tetragonal PbCdYb2 (space group P4/mmm, #123) by BEEF-vdW → E_form -0.40 eV atom⁻¹
Tl2SeCl6 (space group Fm-3m), temperature: 600, doping: 21 by a constant relaxation time in r²SCAN with spin-orbit coupling → n-type Seebeck coefficient S (CRTA, n = 10²¹ cm⁻³, T = 600 K) -79 μV K⁻¹, thermopower at 600 K for hole doping of 10²¹ cm⁻³ within the constant scattering time approximation 200 μV K⁻¹
hexagonal PtGdAs (space group P63/mmc, #194) by r2SCAN meta-GGA → net magnetization 2.36 μ_B/atom
tetragonal CdCs2F4 (space group I4/mmm, #139) by r2SCAN meta-GGA → ρ_calc 5.10 g cm⁻³, energy above the lowest-energy combination of other phases -8 meV/atom, cohesive energy of the solid 3.63 eV atom⁻¹
Cs2GeIF5 (space group R32) by r²SCANh → E_form -2.64 eV atom⁻¹
rhombohedral LiAsO3 (lithium metaarsenate) (space group R-3, #148) by r2SCAN meta-GGA → calculated direct gap Eg^dir 4.27 eV
Nb2AlC MAX phase (space group P63/mmc), -4.5% biaxial strain in the (10-10) plane by r2SCAN meta-GGA → calculated electronic band gap 0.00 eV; vs experiment: unstrained Nb2AlC (MAX phase, P63/mmc): band gap 0 eV (a metal, no gap)
Mg2TaN3 (space group Cmc21) by r2SCAN meta-GGA → calculated direct gap Eg^dir 3.56 eV
tetragonal CdBeSi2P4 (space group I-4, #82), neutral missing Be atom, pure-element reservoirs, 32-atom supercell by SevenNet-0 (machine-learned potential) → ΔEf 1.78 eV
D022 tantalum trialuminide (space group I4/mmm, #139), ε_biax = -3.6% in the (110) plane by PET-OMAD-S (machine-learned potential) → lowest ω_opt(Γ) (< 0 if imaginary) 183.9 cm-1
monoclinic Li2GeSiO5 (space group Cm, #8) by r²SCAN+rVV10 → calculated electronic band gap 4.15 eV
Rh (rhodium) by DFT (PBE) → ν_VRH 0.254, speed of sound (longitudinal, polycrystalline) 6.117 km s⁻¹, shear sound speed (polycrystalline) 3.513 km s⁻¹, Debye temperature derived from elastic moduli 480.3 K; vs experiment: Poisson's ratio 0.26 (fcc, 298 K, annealed), longitudinal speed of sound 6194 m/s (fcc), transverse speed of sound 3.64 km/s (polycrystal), Debye temperature 478 K (calorimetric, low-temperature limit)
monoclinic GaRuY6 (space group P21/m, #11) by r2SCAN meta-GGA → rms group velocity of electrons at the Fermi energy 1.74 10⁵ m/s
Bi2InS4Cl (space group C2/m) by HSE06 hybrid DFT → calculated direct gap Eg^dir 2.41 eV
Cs3Bi2Br9 (space group P-3m1) by r²SCAN+rVV10 → average volume per atom 37.8 Å^3/atom; vs experiment: volume 38.79 Å³/atom (diffraction)
orthorhombic BeSrCs2I6 (space group Cmc21, #36) by r2SCAN meta-GGA → E_form -1.50 eV atom⁻¹
hexagonal NbP (niobium phosphide) (space group P-6m2, #187) by DFT-LDA → electronic DOS in a window of about ±0.2 eV centered on the Fermi energy 0.301 states/eV per atom, Fermi velocity averaged over the Fermi surface 3.108 10⁵ m/s, G_VRH 122.4 GPa, E_Hill 306.7 GPa, single-crystal elastic constant C11 287.4 GPa, single-crystal elastic constant C12 126.5 GPa
rock-salt TiN (space group Fm-3m) by DFT (PBEsol) → electronic DOS in a window of about ±0.2 eV centered on the Fermi energy 0.403 states/eV per atom, Fermi velocity averaged over the Fermi surface 7.327 10⁵ m/s, G_VRH 199.4 GPa, E_Hill 489.9 GPa, single-crystal elastic constant C12 131.0 GPa, single-crystal elastic constant C44 169.2 GPa; vs experiment: shear modulus 192 GPa (cubic), Young's modulus 340 GPa, C12 165 GPa (cubic), C44 163 GPa (cubic)
B2 ZnAu, +1% strain along [111], no Poisson relaxation by PBE+D3 → electronic DOS in a window of about ±0.2 eV centered on the Fermi energy 0.239 states/eV per atom, Fermi velocity averaged over the Fermi surface 15.19 10⁵ m/s, Drude plasma energy ħω_p averaged over directions 9.379 eV, intraband plasma energy for polarisation parallel to the basal plane 9.353 eV, intraband plasma energy for polarisation parallel to the c axis 9.431 eV, direction-averaged resistivity scaling figure of merit (ρ0λ) 8.284 10⁻¹⁶ Ω m²
rhombohedral PbSnSTe (space group R3m, #160) by DFT-LDA → average volume per atom 27.3 Å^3/atom
rhombohedral GeSb2Se4 (space group R3m, #160), sheet, layer count 1 by DFT-LDA → energy of cleavage 0.44 J m⁻²
CdO (space group Fm-3m) by PET-OMAD-S (machine-learned potential) → bulk elastic modulus 138 GPa; vs experiment: bulk modulus 140 GPa
orthorhombic LiBBr4 (space group Cmcm, #63) by HSE06 hybrid DFT → calculated electronic band gap 4.98 eV
ZrGeSi (space group Cmcm) by r2SCAN meta-GGA → lowest principal value of ρe-ph at 300 K from the r2SCAN functional 14.92 μΩ·cm, maximum-to-minimum directional resistivity ratio from the r²SCAN functional 3.81, Ziman resistivity ρe-ph at T = 77 K (r²SCAN) 2.34 μΩ·cm, r2SCAN relative temperature coefficient of the electron-phonon resistivity, d(ln ρ)/dT, at 300 K 0.386 % per K, τ_Drude (300 K, r2SCAN) 21.9 fs, plasma energy ħω_p (r2SCAN) 3.30 eV
RuNbN2 (space group P-6m2) by DFT (PBEsol) → lowest ω_opt(Γ) (< 0 if imaginary) -182.7 cm-1
hexagonal WTa2N3 (space group P-6m2, #187) by DFT-LDA (remark: doubtful: it includes the strain energy of another functional's geometry) → E_form -1.19 eV atom⁻¹
SrBi3 (space group I4/mmm), wavelength: 555, thickness: 10 by r²SCAN, for the best-conducting or the mean polarisation → lowest plasmon energy for the most conductive or the average polarisation 12.90 eV
CaPO3 (space group C2/m) by r2SCAN meta-GGA → average volume per atom 13.2 Å^3/atom
monoclinic BaTeO3 (barium tellurite) (space group P21/m, #11) by DFT (PBE) → ρ_calc 5.35 g cm⁻³, energy above the lowest-energy combination of other phases -36 meV/atom, cohesive energy of the solid 4.66 eV atom⁻¹
tetragonal FeTi4GeSb2 (space group I4/mcm, #140), double counting: fixed, kelvin: 600 by PBEsol+DMFT at 600 K with a fixed double counting, paramagnetic → paramagnetic DMFT band gap 0.0 eV, correlation-induced mass enhancement calculated with DMFT 2.8, Sommerfeld parameter γ per f.u. in dynamical mean-field theory (DMFT) 89.9 mJ/(mol K²), maximum persistent local magnetic moment along one axis in the paramagnetic state (DMFT) 1.9 μ_B, largest single-axis instantaneous local moment from dynamical mean-field theory 2.35 μ_B
trigonal Ru4ScLa (space group P-3m1, #164) by DFT (PBE) → ρ_calc 9.18 g cm⁻³, energy above the lowest-energy combination of other phases 28 meV/atom, cohesive energy of the solid 6.12 eV atom⁻¹, electronic density of states at the Fermi level N(EF) 1.06 per eV per atom
1T-hafnium diselenide, sheet, 3 monolayers by DFT (PBE) → conduction band minimum below the vacuum level 5.06 eV